Calculations on CaHfN2 (R-3m) with HSE12s yield a calculated smallest direct gap of 2.467 eV.
With HISS, we obtain for BiSb3S4Te2 (Cm) (+2% uniaxial strain along [010]) a calculated smallest direct gap of 1.039 eV.
Calculations on Al$_2$O$_3$ (aluminum oxide) (R3m) with r2SCAN yield a calculated smallest direct gap of 5.064 eV. As measured, Al2O3 (R-3c) has a band gap of 9.0 eV.
With HSE06, we obtain for ordered Sn$_{0.2}$Si$_{0.8}$ (I4$_1$/amd) a calculated smallest direct gap of 0.782 eV, an arithmetic mean of the Voigt and Reuss shear moduli of 55.69 GPa, a VRH Young's modulus of 136.6 GPa, a second-order elastic constant C$_{11}$ of 165.2 GPa, a second-order elastic constant C$_{12}$ of 29.19 GPa and a second-order elastic constant C$_{13}$ of 54.47 GPa.
Calculations on the (110) surface plane of ordered SnS$_{0.5}$SeTe$_{0.5}$ (Imm2) (5.4-Å-thick slab) with r2SCAN yield a calculated smallest direct gap of 0.433 eV.
With B1WC, we obtain for Bi$_2$WO$_6$ (bismuth tungsten oxide) (C2/m) (-4.5% axial strain along [010] at fixed cross-section) a calculated smallest direct gap of 3.253 eV.
Calculations on C$_6$H$_{10}$Cl$_4$N$_4$Pt (P$\bar{1}$) (external pressure of 1.5 GPa) with M05 yield a calculated smallest direct gap of 5.346 eV.
With r2SCAN, we obtain for ordered Ge$_{0.5}$Sn$_{0.5}$Se$_{0.25}$Te$_{0.75}$ (C2/m) a calculated smallest direct gap of 0.271 eV.
With LC-ωPBE, we obtain for ordered Ga$_{0.5}$Al$_{0.5}$P$_{0.25}$As$_{0.75}$ (P3m1) a calculated smallest direct gap of 6.615 eV.
Calculations on RbCl$_2$ (rubidium chloride) (I4/mmm) (using the CsCl$_2$ cell parameters) with HSE06 yield a calculated smallest direct gap of 3.809 eV.
Calculations on cubic BaSi$_2$ with HSE06 yield a calculated smallest direct gap of 0.368 eV. When BaSi2 (Pnma) is measured, the smallest direct gap is 1.39 eV (film, 500 nm, 295 K, direct absorption edge from photocurrent spectrum).
Calculations on LiBGeO$_4$ (I$\bar{4}$) with HSE06 yield a calculated smallest direct gap of 7.154 eV.
Calculations on CaHfIrAl (F-43m) with HSE03 yield a calculated smallest direct gap of 2.123 eV and an orientationally averaged effective hole mass (harmonic average) of 0.600 m_0.
Calculations on InGaO3 (Pcca) (on the lattice of BiGaO3) with HSE06 yield a calculated smallest direct gap of 2.348 eV. Experimentally, unstrained InGaO3 (β-Ga2O3 type, C2/m) has a band gap of 3.3 eV (approximate).
Calculations on the (110) surface of MgBeSe2 (I-42d) (8.0 Å film) with HSE06 yield a calculated smallest direct gap of 4.088 eV.
Calculations on AlSiP (R3m) ((11$\bar{2}$0) in-plane biaxial strain of +2.25%) with HSE06 yield a calculated smallest direct gap of 2.458 eV.